Task: estimate the r2SCAN meta-GGA result for Rh2PdGa2 (P4/mbm, No. 127).
Answer: ρλ along the worst axis 15.7 ×10⁻¹⁶ Ω m²

Task: estimate the r2SCAN meta-GGA result for the (110) surface of Ca5Pt3 (I4/mcm, No. 140) (Ca2Pt2 termination above 2 Ca).
Answer: WF 3.32 eV

Task: estimate the r2SCAN meta-GGA result for LaScP (P4/nmm).
Answer: reflectance at 450 nm 31 %, reflectance at 550 nm 39 %, reflectance at 633 nm 41 % and reflectance at 650 nm 41 %

Task: estimate the PET-MAD-S 1.6 (machine-learned potential) result for Rb2Hg2TeSe (C2/m).
Answer: ΔHf -0.74 eV per atom

Q: What does r2SCAN meta-GGA give for MgHF (Pmn21, No. 31)?
A: The hole effective mass along [001] is 0.81 m_e, the hole effective mass along the a axis is 1.5 m_e and the mh* along b is 5.2 m_e.

Q: What does r2SCAN meta-GGA give for K2AgAuH6 (I4/mmm, No. 139)?
A: The distance between the nearest gold and hydrogen atoms is 1.66 Å, the distance between the nearest silver and hydrogen atoms is 1.71 Å and the distance between the nearest potassium and hydrogen atoms is 2.89 Å.

Task: estimate the r²SCAN with HSE06 band edges result for a Si_i center in delta′-strontium metasilicate.
Answer: (4+/2+) charge transition level above the VBM 2.87 eV, (4+/2+) charge transition level below the CBM 3.64 eV, (2+/1+) charge transition level above the VBM 4.31 eV, (2+/1+) charge transition level below the CBM 2.20 eV, (1+/0) charge transition level above the VBM 4.44 eV and (1+/0) charge transition level below the CBM 2.07 eV

Q: What does HSE06 hybrid DFT give for MgAu2(SO4)4 (Fdd2, No. 43)?
A: The computed min. direct gap is 3.60 eV, the computed SOC-corrected band gap is 3.66 eV and the computed lowest direct bandgap including spin-orbit interaction is 3.67 eV.

Q: What does r2SCAN meta-GGA give for La2Al3Si2 (C2/m, No. 12)?
A: The mean atomic volume is 21.6 Å³/atom.

Task: estimate the HSE06 with spin–orbit coupling result for holes in SrCa4O5 (C2/m).
Answer: thermoelectric power (TEP) at 600 K with doping of 1e+18 per cubic centimetre 750 μV/K, thermoelectric power (TEP) at 600 K with doping of 1e+19 per cubic centimetre 552 μV/K, thermoelectric power (TEP) at 600 K with doping of 1e+20 per cubic centimetre 356 μV/K and thermoelectric power (TEP) at 600 K with doping of 1e+21 per cubic centimetre 175 μV/K

Task: estimate the HSE06 with spin–orbit coupling result for p-type carriers in Ca2ZnBi2 (Cmc21, No. 36).
Answer: thermoelectric power (TEP) at 300 K with doping of 1e+18 per cubic centimetre -18 μV/K, thermoelectric power (TEP) at 300 K with doping of 1e+19 per cubic centimetre -7 μV/K and thermoelectric power (TEP) at 300 K with doping of 1e+20 per cubic centimetre 45 μV/K

Task: estimate the r2SCAN meta-GGA result for ScMoB3 (Cmcm, No. 63).
Answer: Sc 3d PDOS at EF (states/eV/Sc atom) 0.21, Mo 4d PDOS at EF (states/eV/Mo atom) 0.44 and B 2p PDOS at EF (states/eV/B atom) 0.070

Q: What does r2SCAN meta-GGA give for Cs2KTlF6 (Fm-3m, No. 225)?
A: The electron effective mass mn* (density of states) is 0.84 m_e, the effective density of states in the conduction band at 300 K is 1.9e+19 cm⁻³, the energy separation between the two lowest conduction bands is 3.71 eV, the effective hole mass is 3.7 m_e, the m*_DOS,h is 20 m_e and the Nv at 300 K is 2.2e+21 cm⁻³.

Task: estimate the r²SCAN with HSE06 band edges result for a Cr_Zn center in defect chalcopyrite zinc thiogallate (I-4, No. 82) (in the growth limit that most favours this defect).
Answer: formation energy for EF in the middle of the band gap 0.96 eV

Q: What does DFT-LDA give for Li4AgAuSb2 (P-4m2) (1 + 1 superlattice) (remark: doubtful: it includes the strain energy of another functional's geometry)?
A: The ΔHf is -0.53 eV per atom.

Task: estimate the HSE06 hybrid DFT result for N-for-Si substitution at the abrupt interface of SiO2 with (111)-oriented Si (1.95×10¹⁴ cm⁻²) (remark: another sort of site lies lower; energies inside the oxide are probably several eV too high; an idealized interface; this method failed its lab check).
Answer: E(Si site, interior of Si) − E(main interface site) 1.02 eV, energy for Si-site substitution in the second atomic layer of Si with respect to the main interfacial site 0.00 eV and energy change on moving the impurity from the main interface site to the Si site in the bulk of SiO2 12.37 eV

Q: What does SOGGA give for Zn2ScSn (P4/mmm, No. 123)?
A: The θD^el is 369.0 K.

Q: What does r²SCAN+U give for Gd3FeO6 (Cmc21) (at 600 K)?
A: The κL along a in a single 100 nm grain is 1.9 W m-1 K-1, the lattice thermal conductivity along the b axis within a single 100 nm grain is 1.7 W m-1 K-1 and the intragrain lattice thermal conductivity along c for a grain size of 100 nm is 2.4 W m-1 K-1.

Task: estimate the r2SCAN meta-GGA result for IrAl3 (P63/mmc, No. 194) (remark: without LO-TO splitting).
Answer: highest-frequency Γ mode without LO–TO splitting 425 cm⁻¹

Q: What does r2SCAN meta-GGA give for V5Pt4Ga (P4/mmm, No. 123)?
A: The ΔHf is -0.59 eV per atom.

Q: What does r²SCAN+rVV10 give for C26H24MnN6O2S2 (P-1, No. 2)?
A: The elastic constant C11 is 27.5 GPa, the elastic constant C12 is 7.4 GPa, the elastic constant C13 is 9.0 GPa, the elastic constant C22 is 26.7 GPa, the elastic constant C23 is 15.7 GPa and the elastic constant C33 is 29.2 GPa.

Measurements on Bi2O2Se (I4/mmm) find a volume of 18.49 Å³/atom (diffraction).
Task: estimate the r2SCAN meta-GGA result for Bi2O2Se (bismuth oxyselenide) (I4/mmm, No. 139).
Answer: mean atomic volume 18.6 Å³/atom

Task: estimate the r2SCAN meta-GGA result for GdFe2B2 (I4/mmm, No. 139).
Answer: ħω_p 3.35 eV, root-mean-square Fermi velocity 4.06 ×10⁵ m/s, figure of merit ρ0λ 20.5 ×10⁻¹⁶ Ω m², smallest intraband plasma frequency 3.23 eV, maximum plasma frequency 3.59 eV and resistivity scaling figure of merit ρλ for the best axis 19.7 ×10⁻¹⁶ Ω m²

Q: What does r²SCAN+U give for Fe2TiO5 (Cmcm)?
A: The site magnetic moment (max.) is 3.90 μB, the magnetisation μ0M is 0.00 T and the energetic preference for ferromagnetism over the lowest-lying alternative ordering is -116 meV per magnetic atom.

Experimentally, unstrained CuGaS2 (chalcopyrite, I-42d) has a band gap of 2.53 eV (298 K, direct).
Task: estimate the r2SCAN meta-GGA result for chalcopyrite CuGaS2 (I-42d) (-1.5% biaxial strain in the (001) plane).
Answer: computed smallest direct gap 1.323 eV

Q: What does GGA-PBEsol give for CuInSn2O6 (R3, No. 146) (-4.5% [0001] uniaxial strain, lateral dimensions fixed)?
A: The average DOS within approximately ±0.2 eV of the Fermi level is 0.719 states/eV per atom, the E_strained − E_unstrained is 12.26 meV atom⁻¹ and the σ (uniaxial, tension positive) is -6.706 GPa.

Q: What does r2SCAN meta-GGA give for a Ta_i⁰ center in Hf2TaMoSi2 (Pmc21, No. 26) (24-atom simulation cell)?
A: The average DOS within approximately ±0.4 eV of the Fermi level is 0.341 states/eV per atom.

Task: estimate the r2SCAN meta-GGA result for InGa2BN4 (R3m).
Answer: mass per unit volume 6.046 g/cm3, mean nearest-neighbour (NN) spacing 1.820 Å, length of lattice vector a 3.136 Å, unit-cell edge length c 31.06 Å and average distance from the N site to the atoms in its nearest-neighbour shell 1.932 Å

Task: estimate the r2SCAN meta-GGA result for Nd2Ir2O7 (Fd-3m).
Answer: compression modulus 209 GPa

Q: What does r2SCAN meta-GGA give for MgRhCuIn (Pmmm, No. 47)?
A: The ρλ along the worst axis is 13.6 ×10⁻¹⁶ Ω m².

Q: What does GGA-PBEsol give for La3In2Si (P-3m1, No. 164) (remark: without LO-TO splitting)?
A: The highest-frequency Γ mode without LO–TO splitting is 193 cm⁻¹.

Task: estimate the r2SCAN meta-GGA result for HfV15B16 (Pmm2, No. 25).
Answer: mean atomic volume 9.2 Å³/atom